Computed values

With r2SCAN, we obtain for Ti2MnRh in P4/mmm a plasma energy (a) of 2.9 eV and a plasma energy (c) of 2.4 eV.
With r2SCAN, we obtain for Nb3GaC in Cmcm a plasma energy (a) of 3.6 eV, a plasma energy (b) of 2.6 eV and a plasma energy (c) of 3.7 eV.
With r2SCAN, we obtain for ZrTc2 in P63/mmc a plasma energy of 4.0 eV, a root mean square Fermi speed of 0.34 ×10⁶ m/s, a coupling weighted logarithmic mean phonon energy of 14 meV, a coupling weighted root mean square phonon energy of 16 meV, a lambda times mean square phonon energy of 320 meV² and a phonon energy below which half of lambda lies of 15 meV.
Calculations on CsCl-type rhodium aluminide with r2SCAN yield a plasma energy of 5.0 eV, a root mean square Fermi speed of 0.76 ×10⁶ m/s, a coupling weighted logarithmic mean phonon energy of 21 meV, a coupling weighted root mean square phonon energy of 26 meV, a lambda times mean square phonon energy of 76 meV² and a phonon energy below which half of lambda lies of 20 meV.
With r2SCAN, we obtain for Mg2Cu in Fddd a plasma energy of 5.7 eV, a root mean square Fermi speed of 0.90 ×10⁶ m/s, a states of both spins at Fermi level of 0.28 per eV per atom, an electron phonon coupling lambda of 0.19, a transport electron phonon coupling of 0.19 and a phonon energy below which half of the transport coupling lies of 18 meV.
With r2SCAN, we obtain for CaAl4 in I4/mmm a plasma energy of 4.7 eV, a root mean square Fermi speed of 0.80 ×10⁶ m/s, a states of both spins at Fermi level of 0.27 per eV per atom, an electron phonon coupling lambda of 0.42, a transport electron phonon coupling of 0.46 and a phonon energy below which half of the transport coupling lies of 14 meV.
With r2SCAN, we obtain for BaPd4B in Pnma a plasma energy of 2.8 eV, a root mean square Fermi speed of 0.48 ×10⁶ m/s, a states of both spins at Fermi level of 0.23 per eV per atom, an electron phonon coupling lambda of 0.18, a transport electron phonon coupling of 0.18 and a phonon energy below which half of the transport coupling lies of 12 meV.
Calculations on Ca5Cu2Ga in I4/mcm with r2SCAN yield a plasma energy of 2.4 eV, a root mean square Fermi speed of 0.32 ×10⁶ m/s, a states of both spins at Fermi level of 0.60 per eV per atom, an electron phonon coupling lambda of 0.31, a transport electron phonon coupling of 0.31 and a phonon energy below which half of the transport coupling lies of 11 meV.
With PBEsol with spin–orbit coupling, we obtain for WGe2 in Pnma a plasma energy (a) of 1.3 eV, a plasma energy (b) of 1.8 eV and a plasma energy (c) of 1.5 eV.
With r2SCAN, we obtain for CaRh6As4 in P-6m2 a plasma energy (a) of 3.1 eV and a plasma energy (c) of 3.0 eV.
With r2SCAN, we obtain for Er4YAl15 in R-3m a plasma energy of 4.0 eV, a root mean square Fermi speed of 0.66 ×10⁶ m/s, a states of both spins at Fermi level of 0.26 per eV per atom, an electron phonon coupling lambda of 0.27, a transport electron phonon coupling of 0.28 and a phonon energy below which half of the transport coupling lies of 24 meV.
Calculations on Pd5SnP in P4/mmm with r2SCAN yield a plasma energy of 4.6 eV, a root mean square Fermi speed of 0.54 ×10⁶ m/s, a states of both spins at Fermi level of 0.43 per eV per atom, an electron phonon coupling lambda of 0.36, a transport electron phonon coupling of 0.40 and a phonon energy below which half of the transport coupling lies of 12 meV.
With PBEsol with spin–orbit coupling, we obtain for PtSi in I4/mcm a plasma energy (a) of 2.2 eV and a plasma energy (c) of 3.8 eV. Experimentally, PtSi (Pnma) has a plasma energy of 3.69 eV (film, IR ellipsometry).
With r2SCAN, we obtain for YNi4In in F-43m a plasma energy of 3.2 eV, a root mean square Fermi speed of 0.29 ×10⁶ m/s, a coupling weighted logarithmic mean phonon energy of 17 meV, a coupling weighted root mean square phonon energy of 19 meV, a lambda times mean square phonon energy of 79 meV² and a phonon energy below which half of lambda lies of 16 meV.